Calculated properties

tetragonal strontium boride Sr2B (I4/mmm) by DFT-r2SCAN → formation energy per atom -0.15 eV per atom
tetragonal rhodium(IV) oxide (P4_2/mnm) by DFT-r2SCAN → formation energy per atom -0.96 eV per atom; vs observed: formation enthalpy = -244.9 kJ/mol (powder, 298.15 K, solid-state EMF cell)